DFT results

Calculations on Ce1 I1 P1 in C2/m with r2SCAN+rVV10 yield an atomic volume of 32.9 Å^3/atom.

Calculations on a film with its surfaces parallel to the (110) planes of Cu2 La1 (about 13 Å thick, with Ag for the outermost Cu) with DFT-HSE06 yield a density of states N(E) averaged over approximately EF ± 0.2 eV of 0.520 states/eV per atom.

With DFT-r2SCAN, we obtain for Li2 O6 Sn1 Te1 in Pnn2 (at 300 K) a grain-interior phonon thermal conductivity parallel to a at 100 nm grain size of 2.1 W/(m K), an intragrain lattice thermal conductivity along b for a grain size of 100 nm of 2.4 W/(m K) and an intragrain lattice thermal conductivity along c for a grain size of 100 nm of 2.4 W/(m K).

Calculations on a barium-on-strontium substitution (14-fold site) in Ag2 Sr3 in R-3 (11.1% Ba) with optB88-vdW yield a density of states N(E) averaged over approximately EF ± 0.4 eV of 0.752 states/eV per atom.

With r2SCAN+D3(BJ), we obtain for Be2 F5 Rb1 in C2 a mean clamped-ion dielectric constant of 1.865 and a mean long-wavelength refractive index of 1.366. In experiments on Be2 F5 Rb1 (phase not stated), the refractive index is 1.332 (mean index).

With r2SCAN, with independent particles, we obtain for Co4 Ni1 Zr5 in P4/mmm an extinction coefficient κ of the film at a wavelength of 365 nm of 2.55 and a n_film(365 nm) of 3.12.

Calculations on Mn1 O6 Ta1 Zr1 in P42nm with r2SCAN+U yield a maximum sphere-projected spin moment of 3.40 Bohr magnetons and an E(best non-AM order) − E(best AM order) of -10 meV per magnetic atom.

Calculations on C4H2KN5O6 in P21/c with r2SCAN+rVV10 shifted to the HSE06 gap yield a direct absorption edge (α = 1 μm⁻¹) of 2.88 eV, a calculated absorption threshold measured from the band-gap energy of 0.02 eV, a direct absorption edge (α = 10 μm⁻¹) of 2.95 eV, a direct absorption coefficient at 589 nm of 0.00 per μm and a maximum theoretical PV efficiency for a 0.5-micrometer-thick absorber (direct absorption only) of 5.9 %.

Calculations on beta-PbO in Pbcm (at 2 GPa) with r2SCAN+D3(BJ) yield an atomic volume of 18.2 Å^3/atom. In the lab, PbO (Pbcm) at ambient pressure shows a volume of 19.08 Å³/atom (diffraction).

With DFT-r2SCAN, we obtain for La2 O5 Sn1 in Pnma a single-axis rms displacement u_rms (La, 298 K) of 0.097 Å, a single-axis rms displacement u_rms (Sn, 298 K) of 0.067 Å and a single-axis rms displacement u_rms (O, 298 K) of 0.103 Å.

Calculations on SiSn in Amm2 with PET-OMat-S (machine-learned potential) yield a lowest Γ-point phonon frequency excluding acoustic modes (imaginary reported as negative) of 26.48 cm^-1.

Calculations on Al1 Pd3 in I4/mcm with DFT-r2SCAN yield a palladium 4d density of states at the Fermi energy per eV per palladium atom of 0.35 and an aluminum 3p density of states at the Fermi energy per eV per aluminum atom of 0.22.

Calculations on a chromium-on-tin substitution in cassiterite (SnO2) with the study of a defect (r2SCAN, along one configuration coordinate) yield a defect emission linewidth (FWHM) at T = 300 K of 0.58 eV and a HR factor of the defect of 8.7.

With r2SCAN + SOC, we obtain for conduction-band electrons in sibirskite (CaBO2(OH)) a maximum power factor divided by relaxation time at 300 K of 3.1 ×10¹⁰ W/(m K² s), a maximum power factor divided by relaxation time at 600 K of 8.5 ×10¹⁰ W/(m K² s) and a maximum power factor divided by relaxation time at 900 K of 16 ×10¹⁰ W/(m K² s).

With r2SCAN+U, we obtain for Ge2 Np1 O8 Rb3 in C2/m a size of the spin moment per neptunium atom with spin-orbit interaction included of 1.69 Bohr magnetons and a total spin moment (SOC included) of 1.88 μB per formula unit.

Calculations on a neutral magnesium vacancy (next to 8 Mg) in Mg5 Sc3 in I4/mmm (32-atom cell, Mg-rich) with DFT-PBEsol yield an E_f of 1.42 eV.